- orthorhombic MgGeN₂ (#33): DD-RSH-CAM calculated band gap by DD-RSH-CAM 4.86 eV [experiment: MgGeN2 (Pna21): band gap = 4.28 eV (film, optical transmittance)]
- HgCdGeS₄ (#82): DD-RSH-CAM calculated band gap by DD-RSH-CAM 3.23 eV